Calculated properties

Task: estimate the HSE06 result for RbP3O8 (space group P-3).
Answer: computed band-gap energy 7.2 eV

Q: What does MACE-MPA-0 (machine-learned potential) give for HgIn4Bi4Te (space group R3m)?
A: The incompressibility is 35 GPa.

Q: What does r²SCAN with HSE06 band edges give for interstitial H in Ca4GeP4 (space group P42/nmc) (in the growth that favours it most)?
A: The formation energy at the VBM for charge state +1 is 0.22 eV, the formation energy at the VBM for charge state 0 is 1.00 eV and the formation energy at the VBM for charge state -1 is 2.37 eV.

Task: estimate the PBEsol result for cubic TaCo2 (space group Fd-3m) (-3% uniaxial strain parallel to [111]).
Answer: net magnetization 0.2 μB per atom

Q: What does SOGGA give for CeWO4 (space group C2/c) (remark: doubtful: it includes the strain energy of another functional's geometry)?
A: The formation energy from the elements is -2.6 eV atom⁻¹.

Task: estimate the HSE06 result for monoclinic C18H12Br2 (space group P2_1/c).
Answer: computed band-gap energy 2.1 eV

Task: estimate the r²SCAN+rVV10 result for the (102) surface of NH4AlF4 (space group P42/mbc) (ending in half a plane of F over HF2, half a plane of F and 3 H, from the bulk band edges).
Answer: surface ionization energy 9.3 eV

Q: What does r²SCAN give for the (001) surface of orthorhombic Ta2Si (space group Pnma) (top layer Ta, then Si)?
A: The half the trace of the surface stress tensor (tensile positive) is 0.7 N/m.

Q: What does r²SCAN give for the 193Ir Mössbauer spectrum of tetragonal Ba2RhIr3Sb4 (space group P-4m2)?
A: The average isomer shift relative to Ir metal is -0.35 mm/s.

Q: What does r²SCAN give for α-RuP4?
A: The average volume per atom is 16 Å³/atom.
As measured, RuP4 (P-1) has a volume of 15.44 Å³/atom (diffraction).

Task: estimate the r²SCAN result for rhombohedral Zr6Al3BC7 (space group R3m).
Answer: incompressibility 205 GPa

Q: What does r²SCAN with HSE06 band edges give for orthorhombic LiSi2N3 (space group Cmc2_1)?
A: The Fermi-level limit for hole doping measured upward from the top of the valence band is 0.77 eV and the E_C − E_F at the n-type dopability limit is 1.74 eV.

Q: What does r²SCAN+rVV10 give for a film of ScAl3(110) on CuAlSe2(101) (remark: this method failed a lab check: work of separation)?
A: The work of separation (WoS) is 1.60 J/m2.

Q: What does linear response in r²SCAN give for cubic BaPtGa (space group P2_13)?
A: The λ_e-ph is 0.56.

Q: What does HSE06 give for CaBO2(OH) (space group P21/c)?
A: The computed minimum vertical gap between the valence and conduction bands is 6.85 eV and the computed E_gap with SO coupling is 6.85 eV.

Q: What does r²SCAN+rVV10 give for monoclinic InUBr6 (space group C2/m)?
A: The absolute value of the spin moment μ_S at the U site (SOC included) is 1.17 μ_B.